We ran DFT-r2SCAN on Pd₄Pt₃Cu₂ in C2/m and found that its ρλ along the worst axis is 12.1 ×10⁻¹⁶ Ω m². When LaRu₂SiP in I4mm is calculated with DFT-r2SCAN, the ⟨V_Bader⟩(La) is 20.3 Å³, the ⟨V_Bader⟩(Ru) is 17.8 Å³, the ⟨V_Bader⟩(Si) is 14.4 Å³ and the ⟨V_Bader⟩(P) is 17.0 Å³. When Ti₁₀Ga₆N in P3̄1m is calculated with DFT-r2SCAN, the ρλ along the worst axis is 26.3 ×10⁻¹⁶ Ω m² and the charge-current spin polarization P_j is -1 %. When La₂Pt₄GeAs₃ in P4̄m2 is calculated with DFT-r2SCAN, the interband imaginary permittivity ε″ at 0.5 eV is 41, the interband imaginary permittivity ε″ at 0.75 eV is 33, the interband imaginary permittivity ε″ at 1 eV is 24, the interband imaginary permittivity ε″ at 1.25 eV is 19, the interband imaginary permittivity ε″ at 1.5 eV is 14 and the interband imaginary permittivity ε″ at 2 eV is 16. When Nb₄RhPt₃ in P4/mmm is calculated with DFT-r2SCAN, the bandwidth of hyperbolic dispersion is 0.00 eV and the mean imaginary part of the interband dielectric function from 800 to 2500 nm is 35. We ran DFT-r2SCAN on MgAu4 in I4/m (remark: metallic, and in good metals electrons carry most of the heat) and found that its bulk/shear modulus ratio is 4.20, its speed of longitudinal sound waves is 3.35 km/s, its sound velocity v_T (shear mode) is 1.42 km/s, its average elastic wave velocity v_m is 1.61 km/s, its Debye characteristic temperature is 185 K and its κ_min is 0.51 W m-1 K-1. We ran r2SCAN+rVV10 on Cs₂CaYbP₂ in P4̄m2 and found that its cell volume per atom is 33.7 Å³ per atom. We ran r2SCAN + spin-orbit coupling on electrons in the conduction band of BiInS₂ in C2/c (remark: The undoped crystal's own electrons and holes change the coefficient by 10 μV/K or more up to 10²¹ per cm³ at 300 K, up to 10²¹ at 600 K and up to 10²¹ at 900 K, and the second set's often at heavier doping and lower temperature too. Those values hang on the overlap, and on giving electrons and holes the same relaxation time. r2SCAN can close a real gap. HSE06 gives these bands no gap) and found that its (PF/τ)_max (900 K) is 0.73 ×10¹⁰ W/(m K² s). We ran r2SCAN+rVV10 on SrPmAgTe₃ in P2₁/m and found that its conduction-band density-of-states effective mass is 0.61 mₑ, its effective density of states at the conduction band edge at 300 K is 1.2e+19 cm^-3, its energy separation to the next conduction band is 0.40 eV, its hole effective mass is 0.66 mₑ, its hole density-of-states effective mass is 1.2 mₑ and its N_V (300 K) is 3.4e+19 cm^-3. We ran DFT-r2SCAN on lithium peroxide in P6̄2m (at 3 GPa) and found that its volume change is -3.358 %. We ran r2SCAN+rVV10 on PbSn₃Po₄ in Cmmm and found that its formation energy from the elements is -0.19 eV per atom. We ran DFT-r2SCAN on YZn₂Ge₂ in Cmcm and found that its density of states at the Fermi level is 0.26 per eV per atom. We ran r2SCAN+rVV10 on Ba2CdCl6 in P21/c and found that its 5p-projected electron count per Ba site in the occupied bands is 6.0, its DOS-weighted average of E − E_VBM over occupied Ba 5p states is -10.59 eV, its 4d-projected electron count per Cd site in the occupied bands is 10, its DOS-weighted average of E − E_VBM over occupied Cd 4d states is -6.43 eV, its 3p-projected electron count per Cl site in the occupied bands is 5.8 and its DOS-weighted average of E − E_VBM over occupied Cl 3p states is -1.23 eV. When GaC₅NH₅I₃ in P1̄ is calculated with r2SCAN + spin-orbit coupling, the spin splitting of the valence band is 0.00 meV, the spin-splitting coefficient α_VB is 0.00 eV Å, the conduction-band spin splitting is 0.00 meV and the linear spin-splitting coefficient of the conduction band is 0.00 eV Å. When the point defect Bi_Te (3-fold site) in ordered Sn₀.₅Ge₀.₅Se₀.₇₅Te₀.₂₅ in Pm (1 in 4) is calculated with r2SCAN+rVV10, the substitutional energy is 1.34 eV. We ran DFT-r2SCAN on Au4InSn12 in Im-3 and found that its 5d-projected electron count per Au site in the occupied bands is 9.5, its band center ε_5d − E_F of occupied Au states is -5.36 eV, its 5s-projected electron count per In site in the occupied bands is 1.8, its band center ε_5s − E_F of occupied In states is -4.01 eV, its 5p-projected electron count per In site in the occupied bands is 1.2 and its band center ε_5p − E_F of occupied In states is -3.83 eV. When YZn₁₂ deposited on AlP (001) is calculated with r2SCAN with HSE06 band edges (remark: this method failed its lab check), the electron injection barrier is 0.56 eV and the hole injection barrier is 1.69 eV. We ran DFT (LDA) on Nb₂V₃Al in R3̄m (+2.4% biaxial strain in the (11-20) plane) and found that its calculated energy band gap is 0.00 eV. When titanium dioxide-II (-1.5% biaxial strain in the (001) plane) is calculated with MACE-MPA-0 (machine-learned potential), the cell volume per atom is 10.4 Å³ per atom. Experimentally, unstrained TiO2 (P42/mnm) has a volume of 10.41 Å³/atom (diffraction). We ran r2SCAN+rVV10 on CuMg₃AlTe₅ (401) in C222 and found that its surface energy γ is 0.49 J/m². We ran DFT-r2SCAN on Ti₄GaSnN₂ in P6̄m2 and found that its colour parameter L* is 79, its a* is -2, its CIE b* is 4 and its CIE 1976 a,b chroma is 5. When GdOs2 in P63/mmc is calculated with DFT-r2SCAN, the 5d-projected electron count per Gd site in the occupied bands is 2.3, the band center ε_5d − E_F of occupied Gd states is -2.75 eV, the 4f-projected electron count per Gd site in the occupied bands is 7.1, the band center ε_4f − E_F of occupied Gd states is -4.56 eV, the 5d-projected electron count per Os site in the occupied bands is 6.9 and the band center ε_5d − E_F of occupied Os states is -2.93 eV. We ran DFT-r2SCAN on Cd2Ti3O8 in C2/m and found that its formation energy from the elements is -2.73 eV per atom. When Rh2ZrGa in I4/mmm is calculated with DFT-r2SCAN, the interband imaginary permittivity ε″ at 0.5 eV is 23, the interband imaginary permittivity ε″ at 0.75 eV is 13, the interband imaginary permittivity ε″ at 1 eV is 13, the interband imaginary permittivity ε″ at 1.25 eV is 14, the interband imaginary permittivity ε″ at 1.5 eV is 15 and the interband imaginary permittivity ε″ at 2 eV is 19. When GdAl2 in Fd-3m is calculated with rev-vdW-DF2, the c33 is 165 GPa, the c44 is 58.2 GPa and the c66 is 58.2 GPa. Measurements on it find a C44 of 64.61 GPa (4 K, measured elastic constants). When MgFeGa in P4/nmm is calculated with DFT-r2SCAN, the V_zz at the Ga nucleus is -3.47 ×10²¹ V/m², the gallium electric field gradient (EFG) asymmetry parameter is 0.00, the magnitude of the Ga quadrupole coupling constant is 14.4 MHz and the highest Ga NQR frequency is 7.18 MHz. When Cd3Pt4In in I4/mmm is calculated with DFT-PBEsol, the B_0 is 170 GPa. We ran DFT-HSE06 on the point defect N_O in calcium orthostannate in Pbam (site 4g at 0.23 0.05 0) and found that its (3+/2+) thermodynamic transition level above the valence band edge is 0.99 eV, its (3+/2+) thermodynamic transition level below the conduction band edge is 3.55 eV, its acceptor ionization energy (0/1−) is 2.52 eV and its (0/1−) thermodynamic transition level below the conduction band edge is 2.01 eV. We ran DFT-r2SCAN on NbMn₄Ga in F4̄3m and found that its total magnetic moment per atom is 0.00 μB/atom. When the (100) surface of WPt3 in Pmmn (9.1 Å film) is calculated with AM05, the calculated energy band gap is 0.00 eV. We ran DFT-r2SCAN on beta-divanadium nitride in P3̄1m and found that its energy below which phonons contribute half of the electrical resistivity at 77 K is 23 meV. When Ag₂AlBS₄ in I4̄ is calculated with DFT-r2SCAN, the formation energy from the elements is -0.61 eV per atom.